DFT-LDA run on Ba₂CdSe₃ in Pnma, no. 62, point defect In_Cd, on 1 of 8 sublattice sites finished: calculated largest eigenvalue gap in the neighborhood of the Fermi level = 1.088 eV, calculated highest occupied to lowest unoccupied eigenvalue gap = 0.000 eV
HSE06 hybrid DFT run on Rb₄K₂Be₂O₅ in C2/m, no. 12 finished: calculated Eg^dir = 3.65 eV, calculated E_gap with SO coupling = 3.65 eV
r2SCAN+rVV10 run on SrAuCrTe₃ in P2₁/m, no. 11 finished: shear modulus of elasticity = 19.5 GPa, E = 50.8 GPa, Poisson's ratio (μ) = 0.30, density = 7.31 g/cm³, bulk modulus B = 41.1 GPa, universal anisotropy factor AU = 2.1
r2SCAN meta-GGA run on Y₃Ni₂Cu₉ in Immm, no. 71 finished: Drude plasma frequency = 3.75 eV, root-mean-square Fermi velocity = 4.33 ×10⁵ m/s, electrical resistivity times electron MFP = 16.3 ×10⁻¹⁶ Ω m², min. plasma freq. = 2.90 eV, ħω_p (max) = 4.74 eV, resistivity × MFP along the best axis = 11.4 ×10⁻¹⁶ Ω m²
r2SCAN meta-GGA run on LuPu₂O₄ in Fd-3m, no. 227 finished: density of states at the Fermi level with spin-orbit coupling = 0.28 per eV per atom
r2SCAN shifted to the HSE06 gap run on Na₂ZnB₂O₅ in C2/c, no. 15 finished: RI at 589 nm (42° from the c axis) = 1.52, n(589 nm) at 35° from the a axis = 1.57, nb(589 nm) = 1.59
r2SCAN meta-GGA run on Ru₄AlSi₃ in I4/mmm, no. 139 (remark: metallic, and in good metals electrons carry most of the heat) finished: B/G = 2.14, longitudinal sound velocity = 7.13 km s⁻¹, transverse sound velocity = 3.82 km s⁻¹, mean sound speed = 4.27 km s⁻¹, Debye temperature = 548 K, minimum phonon thermal conductivity = 1.5 W/m-K
MACE-MPA-0 (machine-learned potential) run on Au₄Al in P2₁3, no. 198 finished: cell volume per atom = 17.5 Å³ per atom [experiment: volume = 16.59 Å³/atom (diffraction)]
DFT-LDA run on CaSnC₂O₆ in R-3, no. 148 finished: cell volume per atom = 12.4 Å³ per atom
DFT (PBEsol) run on LaYGaGe in Amm2 finished: calculated band gap = 0.00 eV
DD-RSH-CAM run on CaAcAgTe₃ in P2₁/m, no. 11, point defect N_Te, Wyck. 2e, frac. coords [0.57, 0.25, 0.34] (remark: further charges may be stable) finished: (1-/1+) transition level above the valence band = 0.49 eV, (1-/1+) transition level below the conduction band = 1.20 eV
r2SCAN with HSE06 band edges run on BeGeN2 in I-42d, N on Ge's site finished: (0/1+) donor level above the valence band = 2.10 eV, (0/1+) donor level below the conduction band = 2.36 eV, (1-/0) acceptor level above the valence band = 3.24 eV, (1-/0) acceptor level below the conduction band = 1.22 eV, (2-/1-) double acceptor level above the valence band = 3.43 eV, (2-/1-) double acceptor level below the conduction band = 1.03 eV